NbCuSi2 in P4/nmm
functional: r2SCAN meta-GGA
energy below which phonons contribute half of the electrical resistivity at 77 K: 19 meV

wolframite-type MgWO4 in P2/c
functional: PET-OMAD, harmonic, on a structure that the potential relaxed and DFT didn't
remark: without LO-TO splitting
highest optical phonon frequency at Γ: 897 cm^-1
measured: highest zone-centre phonon = 917 cm⁻¹ (Raman spectroscopy)